DFT results

## Cu3B2P2O9(HPO4)(OH)2 (space group Cc)
r2SCAN+U results
volume magnetization μ0M: 0.047 T

## Fr6NiSi2O8 (space group P-1)
r2SCAN+U results
magnetic moment: 0.00 μ_B/atom

## Ni9 Pd1 Ti2 (space group P4/mmm)
r2SCAN results
ε″ (interband, 3 eV): 18
ε″ (interband, 5 eV): 7.0

## Ni2 Y4 Zn5 (space group P2/m)
r2SCAN results
ε″ (interband, 3 eV): 9.1
ε″ (interband, 5 eV): 5.6

## rock-salt scandium nitride, +4.5% axial strain in the [111] direction
HSEsol results
average volume per atom: 11.5 Å³/atom
experiment: unstrained ScN (Fm-3m): volume 10.94 Å³/atom (diffraction)

## beta-gallium oxide (space group C2/m), S_O-Zn_Ga
r2SCAN results
E_bind (S_O^+2 + Zn_Ga^-1 -> (S_O-Zn_Ga)^+1, positive if bound): 1.12 eV
E_bind (S_O^0 + Zn_Ga^-1 -> (S_O-Zn_Ga)^-1, positive if bound): 0.30 eV

## a-Ge7Si21Te72
r2SCAN with HSE06's shift results
remark: a learned potential made the glass
index of refraction at 1550 nm: 3.320

## ordered TiFeIrIn0.5Ga0.5 (space group P-4m2)
r2SCAN results
ε″ (interband, 0.5 eV): 54
ε″ (interband, 0.75 eV): 41
ε″ (interband, 1 eV): 31
ε″ (interband, 1.25 eV): 28
ε″ (interband, 1.5 eV): 22
ε″ (interband, 2 eV): 19